r²SCAN run on BaCuN (P42/mmc, no. 131) finished: electronic DOS at the Fermi energy = 0.15 per eV per atom
r2SCAN+U run on CsMnSn3O8 (P1, no. 1) finished: hole effective mass at 26° from the normal to the bc plane = 3.5 m_0, hole mass mh at 10 degrees from [01−1] = 8.9 m_0, hole mass mh at 10 degrees from [111] = 31 m_0
r2SCAN+rVV10 run on La2CoS (Cmcm, no. 63) finished: stiffness matrix element C44 = 23.8 GPa, stiffness matrix element C55 = 59.3 GPa, stiffness matrix element C66 = 21.1 GPa
r²SCAN run on Gd2Cu2O2SeS (P4mm) finished: distance to the convex hull = 22 meV per atom, cohesive energy = 5.55 eV per atom, density ρ = 7.54 g/cm³
HSE06 run on Y3In3WO12 (R-3, no. 148), random alloy finished: computed electronic band gap Eg with SOC included = 4.15 eV
MGGAC run on W2Se3Te (Pmm2, no. 25), point defect Cl_Te, 1 in 4 finished: computed widest DOS gap near the Fermi level EF = 0.850 eV, computed energy gap between occupied and unoccupied states = 0.000 eV
r²SCAN run on LaYNi2Ga2 (P-3m1, no. 164) finished: La 5d orbital occupancy per atom = 2.1, occupied La 5d band center relative to the Fermi level = -2.17 eV, La 4f orbital occupancy per atom = 0.2, occupied La 4f band center relative to the Fermi level = -1.35 eV, Y 4d orbital occupancy per atom = 2.1, occupied Y 4d band center relative to the Fermi level = -2.50 eV
r2SCAN+rVV10 run on CuAlO2(01-12) (R-3m)/AlInP2(100) (P-4m2) [zincblende (110)] interface finished: work of interfacial separation = 0.784 J/m², minimum interfacial distance = 1.79 Å, interface dipole potential = -0.719 eV
PBEsol run on Ru2PdAl2 (Fmm2) finished: computed bandgap = 0.00 eV
r2SCAN+rVV10 run on InTeS (P21/c, no. 14) finished: E_form = -0.49 eV per atom
r2SCAN with HSE06 band edges run on pyrite-type GeN2 (Pa-3, no. 205), point defect O_N finished: unpaired electron number in the q = +1 state = 0.00, unpaired electron number in the q = 0 state = 1, unpaired electron number in the q = -1 state = 0.00
HISS+SOC run on Li2HfF6 (P-31m, no. 162) finished: computed bandgap = 11.07 eV
r²SCAN run on LaCoGe3 (I4mm, no. 107), -1% biaxial strain in the (001) plane finished: lattice parameter a = 4.295 Å, c-axis length = 9.912 Å, density ρ = 7.551 g/cm³, nearest-neighbor distance averaged over all atoms = 2.475 Å, shortest Co–X distance (X in the first shell) = 2.293 Å, distance from cobalt to the furthest atom in its first coordination sphere = 2.341 Å; vs measured: unstrained LaCoGe3 (I4mm): a = 4.35, c = 9.868 Å (diffraction)
r2SCAN+U run on Mg2Mn3O8 (C2/m, no. 12), at 600 K finished: frequency at 50% cumulative lattice thermal conductivity = 97 1/cm, frequency at 90% cumulative lattice thermal conductivity = 240 1/cm
r²SCAN run on LaTiOSe2 (C2/m, no. 12) finished: first-neighbor distance r(Ti–O) = 1.96 Å, first-neighbor distance r(La–O) = 2.45 Å, first-neighbor distance r(Ti–Se) = 2.60 Å
HSE06 run on nitrogen replacing germanium or silicon at the interface of CoSi2(001) on Si0.5Ge0.5(001), 1.62×10¹⁴ per cm² (remark: another sort of site lies lower; the contact is strongly strained; an idealized interface; the same calculation in r2SCAN failed its lab check) finished: site energy when replacing germanium in the interior of Si0.5Ge0.5, with the main interface site taken as zero = 2.82 eV, site energy for Si-site substitution in the third atomic plane of Si0.5Ge0.5 (referenced to the main interfacial site) = 2.35 eV, E(Si site, 1st atomic layer of CoSi2) − E(main interface site) = 0.00 eV, site energy when replacing silicon in the interior of CoSi2, with the main interface site taken as zero = 4.48 eV
r²SCAN run on YInS3 (P21/m, no. 11) finished: magnetic moment = 0.00 μB/atom
r2SCAN+rVV10 run on Nb(100) (Im-3m)/TbN(100) (Fm-3m) interface finished: minimum interfacial distance = 2.00 Å, interface dipole potential = 0.871 eV
r2SCAN+DMFT at 600 K with a fixed double counting run on TaMn2B4 (Immm, no. 71), double counting: fixed, kelvin: 600 finished: relative DMFT spectral weight of the magnetic ions at the poorer gap edge (taken as 0 for no gap or a gap set by a wide band) = 0.00 %
r2SCAN+rVV10 run on Rb6BrF5 (C2/m, no. 12) finished: Br-site Vzz = -0.65 ×10²¹ V/m², asymmetry parameter η of the Br EFG tensor = 0.39, absolute value of the nuclear quadrupole coupling constant of bromine = 4.85 MHz, highest ν_NQR(Br) = 2.48 MHz
r²SCAN run on AuSnSe2 (R-3m, no. 166) finished: PDOS(EF) of gold 5d orbitals per eV per atom of Au = 0.096, PDOS(EF) of tin 5s orbitals per eV per atom of Sn = 0.15, PDOS(EF) of tin 5p orbitals per eV per atom of Sn = 0.094, PDOS(EF) of selenium 4p orbitals per eV per atom of Se = 0.20
r2SCAN+rVV10 shifted to the HSE06 gap run on C18H12F4MnN2O6 (P-1, no. 2) finished: lowest photon energy with direct absorption coefficient α_dir ≥ 1 μm⁻¹ = 4.29 eV, computed absorption onset energy minus bandgap = 1.46 eV, lowest photon energy with direct absorption coefficient α_dir ≥ 10 μm⁻¹ = 4.61 eV, α at 589 nm (direct transitions only) = 0.00 per μm, ideal solar cell efficiency for a 0.5 μm thick absorber with direct absorption only = 1.1 %
r²SCAN run on Ca2CoO3 (Immm) finished: lowest optical-branch frequency at the BZ center (negative for an imaginary mode) = 117.1 1/cm
r²SCAN run on (0001)-oriented Mn3CrS6 surface (R-3, no. 148), terminated by 3 S, with Mn beneath finished: E_vac − EF = 5.85 eV
r2SCAN with HSE06 band edges run on CdSiAsP (Cc), As on P's site, in the growth that favours it most finished: E_form (EF at midgap) = 0.02 eV
r²SCAN run on Mg3HfIn4 (I4/mmm) (remark: metallic, and in good metals electrons carry most of the heat) finished: Pugh's ratio B/G = 2.54, speed of longitudinal sound waves = 3.71 km/s, vt = 1.89 km/s, average sound speed v_avg = 2.11 km/s, T_Debye = 225 K, minimum lattice thermal conductivity κ_min = 0.53 W/mK
r²SCAN run on D022 NbAl3, -2.4% biaxial strain in the (110) plane, other dimensions held finished: lowest optical-branch frequency at the BZ center (negative for an imaginary mode) = 189.7 1/cm
HSE06+D3(BJ) run on InBi4Se7 (P-3m1, no. 164) (remark: doubtful: it includes the strain energy of another functional's geometry) finished: E_form = -0.40 eV per atom
r2SCAN with HSE06 band edges run on orthorhombic perovskite LaYO3, point defect V_O, site 8d at 0.19 0.57 0.69 (remark: further charges may be stable) finished: zero-phonon energy for hole capture at a centre of charge +1 = 3.27 eV, dFC (hole capture, initial charge state +1) = 0.89 eV, average vibrational quantum for hole capture by a center of charge +1 = 46 meV, lower limit on the Huang–Rhys factor for hole capture by a center of charge +1 = 19.1, classical barrier ΔEb for non-radiative hole capture in the +1 charge state = 1.60 eV, free-to-bound emission peak (radiative hole capture, initial q = +1) = 2.38 eV
PBEsol run on La2FeCoO6 (R-3, no. 148) finished: E_form = -2.42 eV per atom
r²SCAN run on TiMnPtGa (F-43m, no. 216) finished: normalized volume derivative of the magnetic moment, (V/M)(dM/dV) = 0.89, incompressibility K = 151 GPa
r2SCAN+U run on Ba3MnTa2O9 (P-3m1) finished: stiffness matrix element C11 = 261 GPa, stiffness matrix element C12 = 92.6 GPa, stiffness matrix element C13 = 87.3 GPa, stiffness matrix element C33 = 269 GPa, stiffness matrix element C44 = 72.2 GPa, stiffness matrix element C14 = 8.4 GPa